| compound | symmetry | case | functional | result | observed |
|---|---|---|---|---|---|
| Th$_{2}$CF$_{2}$ | R-3m, No. 166 | - | r2SCAN+rVV10 | magnetic moment 0.00 μB per atom | - |
| PbBi2HfO6 | R3 | on the lattice of PbBi2TiO6 | DFT-LDA | hole mass (harmonic mean over directions) 0.797 m_e | - |
| VP$_{2}$O$_{7}$ | P-1, No. 2 | - | DFT (PBE) | volume 9.6 Å³ per atom | VP2O7 (P21): volume 12.38 Å³/atom (diffraction) |
| sodium lithium indium phosphide NaLi$_{2}$InP$_{2}$ | I-42d, No. 122 | - | r2SCAN meta-GGA | magnetic moment 0.00 μB per atom | - |
| InAl$_{2}$PAs$_{2}$ | P3m1, No. 156 | -2.25% uniaxial deformation along [1-100] | PET-OMat-S (machine-learned potential) | volume 24.2 Å³ per atom | - |
| TaICl | F-43m, No. 216 | - | HSE06+D3 | volume 23.1 Å³ per atom | - |
| Hg3(BO3)2 | R-3c | - | r2SCAN+rVV10 | magnetic moment 0.00 μB per atom | - |
| 2H-MoTe$_{2}$ | P6$_{3}$/mmc, No. 194 | - | r2SCAN meta-GGA | static dielectric constant 15.5 | static permittivity 22.3 (2H, in the basal plane, infrared reflectivity) |
| strontium calcium titanium oxide SrCaTi$_{2}$O$_{6}$ | I-42m, No. 121 | -4.5% biaxial strain parallel to (001) | optB88-vdW | hole mass (harmonic mean over directions) 0.864 m_e; energy relative to the unstrained cell 49.77 meV/atom; mean in-plane stress, positive in tension -15.82 GPa | - |
| Ba2LaSbO6 | R-3 | - | DFT (PBEsol) | static dielectric constant 23.9 | static permittivity 15.8 (polycrystal, resonant modes of a filled microwave cavity) |
| GeSi$_{3}$O$_{8}$ | C2/m, No. 12 | -0.5% biaxial strain parallel to (100) | rigid-ion Morse (force field) | energy relative to the unstrained cell 0.815 meV/atom; mean in-plane stress, positive in tension -3.046 GPa | - |
| In2Sn17 | P1 | - | r2SCAN+rVV10 with independent particles and HSE06's gap, at long wavelengths | long-wave birefringence by independent particles 0.518; long-wave refractive index by independent particles 4.39 | - |